DFT results

Q: What does r²SCAN+rVV10 give for PaCsP<sub>2</sub> [R-3m]?
A: The volume is 30.6 Å³/atom.

Q: What does r²SCAN+rVV10 give for InBi<sub>3</sub>Te<sub>6</sub> [Cm]?
A: The volume is 34.1 Å³/atom.

Q: What does MACE-MPA-0 (machine-learned potential) give for ZnMnLa<sub>6</sub>N<sub>2</sub> [I4/mmm] (-1.2% (110) biaxial strain)?
A: The volume is 24.4 Å³/atom.

Task: estimate the r2SCAN result for Mg3Co2H12 [P-4m2].
Answer: volume 7.5 Å³/atom

Task: estimate the r²SCAN+U result for SrVAs<sub>2</sub>O<sub>8</sub> [C2/m].
Answer: volume 13.5 Å³/atom

Task: estimate the r2SCAN result for TlF<sub>2</sub> [R-3m].
Answer: volume 16.7 Å³/atom

Task: estimate the r2SCAN result for Ru<sub>4</sub>SrCsAs<sub>4</sub> [P4/mmm].
Answer: volume 22.2 Å³/atom

Task: estimate the r2SCAN result for Cu<sub>2</sub>YSi<sub>2</sub> [I4/mmm].
Answer: volume 15.6 Å³/atom

Q: What does r²SCAN+rVV10 give for Rb2CeYSe4 [P2/m]?
A: The volume is 31.5 Å³/atom.

Q: What does r2SCAN give for InFeMn<sub>7</sub>Nb<sub>3</sub> [P3m1]?
A: The volume is 14.4 Å³/atom.

Q: What does HSE06+D3 give for rocksalt GaN?
A: The volume is 9.1 Å³/atom.
Experimentally, GaN (P63mc) has a volume of 11.52 Å³/atom (diffraction).

Task: estimate the r2SCAN result for Sn<sub>4</sub>Ga<sub>2</sub>Mn<sub>6</sub>Y [P6/mmm].
Answer: volume 18.6 Å³/atom